Comparing methods with experiment: C66

zircon-type HoVO4: calculated: LAK 21 GPa; rev-vdW-DF2 18.4 GPa; revPBE 20.1 GPa; GGA-PBE 19.6 GPa; GGA-PBEsol 18.5 GPa; HSE06 hybrid DFT 20.4 GPa; B3LYP 21.7 GPa; r2SCAN meta-GGA 19.6 GPa | expt.: 16.1 GPa; 16.07 GPa
tetragonal Mo5Si3: calculated: r2SCAN meta-GGA 147 GPa | expt.: 140 GPa (single crystal)
chalcopyrite CdGeAs2 (I-42d): calculated: PBE0 41.8 GPa; GGA-PBE 34.7 GPa; DFT-LDA 41.2 GPa; rVV10 32.1 GPa; SCAN 40.2 GPa; r2SCAN meta-GGA 39.7 GPa; HSE06 hybrid DFT 40.9 GPa; vdW-DF-cx 35.9 GPa | expt.: 42.3 GPa (single crystal); 40.8 GPa (chalcopyrite, single crystal, 290 K, ultrasonic wave velocity)
D022 TiAl3 (I4/mmm): calculated: r2SCAN meta-GGA 141 GPa | expt.: 116.5 GPa (tetragonal, single crystal)
Be3Al2Si6O18 beryl: calculated: DFT-LDA 84.9 GPa; MS2 88.6 GPa; GGA-PBEsol 82.2 GPa; r2SCAN meta-GGA 90.1 GPa; HSE06 hybrid DFT 89.6 GPa; GGA-PBE 82.1 GPa; r2SCAN+D3 90.3 GPa; r2SCAN+rVV10 89.8 GPa | expt.: 97.25 GPa (beryl); 91 GPa (beryl, single crystal, adiabatic); 86.6 GPa (beryl, single crystal, bending and twisting rods)
tetragonal RbH2PO4: calculated: DFT-LDA 6.1 GPa | expt.: 3.5 GPa (tetragonal, single crystal, 298 K); 3.58 GPa (tetragonal, single crystal, 293 K); 3.56 GPa (single crystal)
siderite (FeCO3) (R-3c): calculated: DFT-LDA 71.6 GPa; r2SCAN meta-GGA 53.1 GPa; revTPSS 55.2 GPa; HSE06 hybrid DFT 49.5 GPa; HSEsol 58.6 GPa; PBE0 50.3 GPa; r2SCAN+rVV10 56.3 GPa; GGA-PBE 52.8 GPa | expt.: 59 GPa (give or take 3, by Brillouin spectroscopy)
hexagonal ReB2 (P63/mmc): calculated: PBE0 258 GPa; GGA-PBEsol 246 GPa; r2SCAN meta-GGA 257 GPa; BLYP 231 GPa; HSE06 hybrid DFT 263 GPa; DFT-LDA 254 GPa; GGA-PBE 240 GPa; r2SCAN+D4 261 GPa | expt.: 241 GPa (hexagonal ReB2 type, 295 K, resonant ultrasound spectroscopy)
In (I4/mmm): calculated: AM05 6.6 GPa; r2SCAN meta-GGA 5.9 GPa; optB86b-vdW 5.2 GPa; GGA-PBEsol 6.7 GPa; vdW-DF2 1.9 GPa; GGA-PBE 3.1 GPa; revPBE 2.8 GPa; DFT-LDA 7.2 GPa | expt.: 12.2 GPa (tetragonal, single crystal, 300 K, adiabatic)
zircon ErVO4: calculated: r2SCAN meta-GGA 21 GPa; optB88-vdW 19.6 GPa; GGA-PBE 20.7 GPa; HSE06 hybrid DFT 21.7 GPa; vdW-DF-cx 19.1 GPa; DFT-LDA 19.4 GPa; PBE+D3 19.4 GPa; GGA-PBEsol 19.7 GPa | expt.: 17.7 GPa (Brillouin scattering)
A7 Sb: calculated: rev-vdW-DF2 35.8 GPa; PBE0 36.5 GPa; r2SCAN meta-GGA 35.6 GPa; GGA-PBE 33.2 GPa; vdW-DF-cx 38.8 GPa; r2SCAN0 35.4 GPa; SCAN 44.5 GPa; GGA-PBEsol 39.9 GPa | expt.: 34.2 GPa (single crystal, 298 K)
D023 ZrAl3 (I4/mmm): calculated: r2SCAN meta-GGA 110 GPa | expt.: 102.2 GPa (295 K)